Computed values

When VHf3N4 (Pm-3m) is calculated with PBEsol (remark: not the ground state), the volumetric mass density is 12.24 g/cm³, the mean nearest-neighbour (NN) spacing is 2.217 Å, the lattice parameter a is 4.434 Å and the ⟨dNN⟩ (V site, 6-fold coordination) is 2.217 Å.
When AlB2-type VB2 (P6/mmm) (+1.5% uniaxial strain along [11-20]) is calculated with r²SCAN (remark: without LO-TO splitting), the highest phonon wavenumber at q = 0 (without LO–TO splitting) is 926 cm⁻¹.
We ran r²SCAN on TiSiO4 (P2) (+4.5% shear strain between [100] and [001]) and found that its calculated energy band gap is 4.51 eV.
When Al2GaAs2Sb (I-4m2) is calculated with PET-OMAD-S+D3(BJ) (machine-learned potential) (remark: without LO-TO splitting), the highest phonon wavenumber at q = 0 (without LO–TO splitting) is 367 cm⁻¹.
When AlZr (P4/mmm) is calculated with PBE, the cell volume per atom is 19.3 Å3/atom.
When neutral Se_{Te} in Cd2SeTe (P3m1) (36-atom cell) is calculated with PBE0@PBE, the calculated widest band gap in the vicinity of the Fermi level is 1.814 eV and the calculated electronic gap between occupied and empty levels is 1.814 eV.
When a crystal of CuBr grown at anion share 1 and a temperature of 200 °C, with lithium doping of 10^15.1 per cm³ is calculated with HSE (33% exact exchange) defect energies in mass action, the log10 p (cm^-3) is 18.95, the log10 of the compensating charge density in e/cm³ is 12.13 and the chemical potential excess over saturation is -0.613 eV.
When rhombohedral Al4C3 (R-3m) (at 10 GPa) is calculated with PBE, the direction-averaged hole mass mh (harmonic mean) is 0.763 m_e.
We ran r²SCAN on GaZn2AgTe4 (P-42m) and found that its r2SCAN high-frequency relative permittivity is 9.24.
We ran r²SCAN on LuIrSn (P-62m) and found that its magnetic moment is 0.00 Bohr magnetons per atom.
When CuRhAl2 (P4/mmm) is calculated with PBEsol, the lowest Γ-point phonon frequency excluding acoustic modes (imaginary reported as negative) is 86.07 cm⁻¹, the phonon-limited basal-plane resistivity at 300 K is 12.24 uOhm cm, the c-axis ρe-ph at 300 K is 18.21 uOhm cm, the total EPC strength λ is 0.508 and the electron mean free path (EMFP) at 300 K is 8.862 nm.
When Ge3Sn (P-4m2) is calculated with revPBE, the cell volume per atom is 28.3 Å3/atom.
In the lab, TaKO3 (Pm-3m) shows a smallest direct gap of 4.15 eV (295 K, spectroscopic ellipsometry). When cubic perovskite TaKO3 is calculated with r²SCAN, the calculated Eg (direct) is 3.26 eV.
We ran r2SCAN+rVV10 on In2PtI6 (Fm-3m) and found that its formation enthalpy is -0.31 eV per atom.
When Cu2LaSrSb2 (P-3m1) is calculated with isotropic Eliashberg theory in PBEsol, the superconducting critical temperature Tc from the isotropic Eliashberg equations is 0.0 K.
When Li2NiTiO4 (I-4m2) is calculated with r2SCAN+U, the calculated Eg (direct) is 2.02 eV.
When Rb2Al2O7B2 (P312) (temperature: 300) is calculated with Boltzmann equation in r2SCAN, the BTE-calculated mean phonon thermal conductivity κph at 300 K using the r²SCAN functional is 0.99 W m⁻¹ K⁻¹, the lowest directional κL at 300 K (r2SCAN, phonon BTE) is 0.72 W m⁻¹ K⁻¹, the ratio of maximum to minimum directional lattice thermal conductivity at 300 K from the Boltzmann transport equation with the r2SCAN functional is 1.56, the mean fractional phonon linewidth ⟨Γ/ω⟩ at T = 300 K from r²SCAN is 6.8 % and the proportion of the phonon thermal conductivity due to interband tunnelling at 300 K in r2SCAN is 58 %.
We ran PBEsol on GaBAsSb (R3m) (+0.8% biaxial strain in the (0001) plane) and found that its lowest Γ-point phonon frequency excluding acoustic modes (imaginary reported as negative) is 70.10 cm⁻¹.
We ran r²SCAN on Pd3Se2S4 (P21/c) and found that its calculated energy band gap is 0.70 eV.
When sulvanite-type TaCu3S4 (P-43m) is calculated with r2SCAN+rVV10, the min ω_opt(Γ) is 85 cm⁻¹ and the wavenumber of the highest vibrational mode at the Brillouin zone center with TO–LO splitting is 421 cm⁻¹.
When GaBP2 (P3m1) is calculated with GW (G0W0 from LDA), the calculated Eg^dir is 1.799 eV.
When OsTc2C (P-6m2) is calculated with isotropic Eliashberg theory in PBEsol, with spin-orbit coupling, the isotropic Migdal–Eliashberg critical temperature including the spin-orbit interaction is 0.3 K.
When InBiO3 (R3c) is calculated with HSE06, on the structure from r2SCAN, the ε∞ (HSE06) is 5.03.
When TiTaSi (P3m1) is calculated with PBEsol, the near-Fermi-level density of states (DOS, window half-width ≈ 0.2 eV) is 0.868 states/eV per atom, the average band velocity magnitude at EF is 3.176 10⁵ m/s, the Drude plasma energy ħω_p averaged over directions is 4.176 eV, the ab-plane unscreened plasma frequency is 4.933 eV, the unscreened plasma frequency along c is 1.909 eV and the directionally averaged resistivity–mean free path product is 10.97 10⁻¹⁶ Ω m².